PBEsol gives A15 PtCr3 (6 GPa) a lowest zone-center optical phonon frequency (negative if imaginary) of 89.83 cm-1. r2SCAN gives Al2Ga4MnTa (P-4m2, No. 115) a largest local moment of 3.35 μB, a net magnetization of 0.00 T, a modulus of the electron spin polarization P(EF) of 0.00 % and an energy change from FM to the most stable non-FM ordering of -41 meV per magnetic atom. r2SCAN gives Zn2CoSc8 (C2/m, No. 12) a calculated energy gap of 0.00 eV. MACE-MPA-0 (machine-learned potential) gives TiMn2Ga5 (I4/mmm) a bulk modulus K of 107 GPa. r2SCAN with spin–orbit coupling predicts that electron transport in MgCu2GeSe4 (I-42m, No. 121) (remark: The undoped crystal's own electrons and holes change the coefficient by 10 μV/K or more up to 10¹⁸ per cm³ at 600 K and up to 10¹⁹ at 900 K, and the second set's often at heavier doping and lower temperature too. Those values hang on the gap, and on giving electrons and holes the same relaxation time. r2SCAN usually makes a gap too narrow. HSE06 gives these bands a gap of 1.15 eV) has a largest ratio of power factor to scattering time at room temperature of 3.9 ×10¹⁰ W/(m K² s), a largest ratio of power factor to scattering time at 600 K of 13 ×10¹⁰ W/(m K² s) and a largest ratio of power factor to scattering time at 900 K of 23 ×10¹⁰ W/(m K² s). r2SCAN+rVV10 gives C14H16CuN2O6 (P-1, No. 2) a H–O nearest-neighbor distance of 1.01 angstrom, a H–C nearest-neighbor distance of 1.08 angstrom, a C–O nearest-neighbor distance of 1.26 angstrom, a N–C nearest-neighbor distance of 1.34 angstrom and a N–Cu nearest-neighbor distance of 1.97 angstrom. HSE06 gives Ce3KBr8 (C2/m, No. 12) a max. abs. magnetic moment per Ce atom (within atomic spheres) of 1.30 μB. HSE06 predicts that FeMg2BiO6 (R3, No. 146) has a calculated energy gap of 2.60 eV. r2SCAN predicts that the dilute O_{N} defect in TiAlN2 (P4/mmm, No. 123) (remark: with a chemical potential of -2.84 eV for the replaced atom) has a dissolution energy from the elemental solute of -4.21 eV. vdW-DF3-opt1 predicts that Mo2WB6 (R-3m) has an enthalpy of formation of -0.24 eV atom⁻¹. vdW-DF3-opt1 gives germanium tetrafluoride (I-43m, No. 217) (2 GPa) a volume of 13.5 Å³/atom. In the lab, GeF4 (I-43m) at ambient pressure shows a volume of 16.50 Å³/atom (diffraction). r2SCAN with HSE06 band edges gives the v_{S} defect in Mo3MgS4 (P-1, No. 2) (site multiplicity 2, Wyckoff letter i, coordinates 0.4, 0.21, 0.14) a spectral width of the emission at room temperature (h⁺ capture, initial q = -1) of 0.33 eV. DD-r2SCANH gives RbAcSe2 (P63/mmc) a calculated smallest direct gap of 4.395 eV. HSE06 gives the Ge_{As} defect (site 2 of 3) in In5PAs3Sb (C2, No. 5) (on 1 of 9 sublattice sites) a substitutional energy of 1.66 eV. r2SCAN predicts that In3PtCa3Si2 (P-62m, No. 189) has a magnitude of the In quadrupole coupling constant of 165 MHz, a highest NQR transition frequency for In of 27.3 MHz, a Si-site Vzz of -5.00 ×10²¹ V/m² and an asymmetry parameter η of the Si EFG tensor of 0.00. r2SCAN predicts that magnesium germanium nitride (R-3m, No. 166) ((10-10) in-plane biaxial strain of -1%) has a c of 14.71 angstrom, a volumetric mass density of 5.606 g cm⁻³, an average nearest-neighbor distance ⟨dNN⟩ of 2.057 angstrom, a minimum first-shell coordination distance d_min of Mg of 2.169 angstrom, a longest Mg bond length in the first coordination shell of 2.186 angstrom and a lattice strain perpendicular to the (10-10) planes of 0.425 %. As measured, unstrained MgGeN2 (Pna21) has a density of 4.41 g/cm³ (X-ray density, X-ray powder diffraction). HSE06+D3 gives zinc blende gallium phosphide an enthalpy of formation of -0.51 eV atom⁻¹. Experiment gives it a formation enthalpy of -103.2 kJ/mol (298 K, tin solution calorimetry). r2SCAN+D3(BJ) predicts that TaSn2Pt2Se10 (P-3m1) (-0.8% uniaxial strain along [1-100]) has a volume of 23.4 Å³/atom. r2SCAN+rVV10 predicts that BAs(110) deposited on Y3Al5O12(110) has a shortest nearest-neighbour distance across the interface of 1.41 angstrom. r2SCAN+rVV10 with HSE06 band edges predicts that the v_{In} defect in Al3InSb4 (P-43m, No. 215) (under the most favorable growth conditions for the defect) has an E_form at the VBM (q = 0) of 2.77 eV, an E_form at the VBM (q = -1) of 3.07 eV, an E_form at the VBM (q = -2) of 3.70 eV and an E_form at the VBM (q = -3) of 4.59 eV. r2SCAN gives ZnTi2B2 (Cmmm, No. 65) an Allen-Dynes logarithmic average frequency ωln calculated with the r2SCAN functional of 37.8 meV and a λ⟨ω²⟩ (r2SCAN) of 529 meV². r2SCAN predicts that the neutral Bi_{Pd} defect in BiPd6O8 (Fm-3m, No. 225) (vs. pure elements, 30 atoms/cell) has a formation energy of -0.61 eV. r2SCAN+rVV10 gives GaSe2 (P-1) an intralayer electron effective mass of 0.26 m0, a DOS effective mass md* of the conduction band of 0.39 m0, a Nc at room temperature of 6.1e+18 cm⁻³, a splitting between the lowest and second-lowest conduction bands of 0.87 eV, a hole effective mass of 2.1 m0 and a hole effective mass parallel to the layers of 1.8 m0. r2SCAN+rVV10 predicts that MnCd4S5 (R3m, No. 160) has a magnetic moment of 0.00 μB per atom.